crystal & symmetry & system & theory & conduction-electron plasma energy [eV] & experimental value \\
\hline
Cu8H & P-3m1 & - & r2SCAN, from the optical spectrum & 8.01 & - \\
Hf$_2$Sn & P6$_3$/mmc & - & r2SCAN+rVV10, from the optical spectrum & 2.62 & - \\
C40 TiSi$_2$ & P6$_2$22 & - & r2SCAN, from the optical spectrum & 5.02 & TiSi2 (Fddd): plasma energy = 4.2 eV (Drude fit to optical constants) \\
Ho$_4$Mn$_3$RuSi$_4$ & P$\bar{4}$m2 & - & r2SCAN, from the optical spectrum & 1.75 & - \\
Cu$_2$Te$_3$ & Pmma & wavelength: 633, thickness: 10 & r2SCAN, from the optical spectrum & 3.55 & - \\
NbVInC & P-3m1 & - & r2SCAN, from the optical spectrum & 3.12 & - \\
Ba$_{12}$Ga$_3$O$_4$ & Im$\bar{3}$ & - & r2SCAN+rVV10, from the optical spectrum & 1.70 & - \\
rock-salt TaN & - & - & r2SCAN, from the optical spectrum & 10.99 & - \\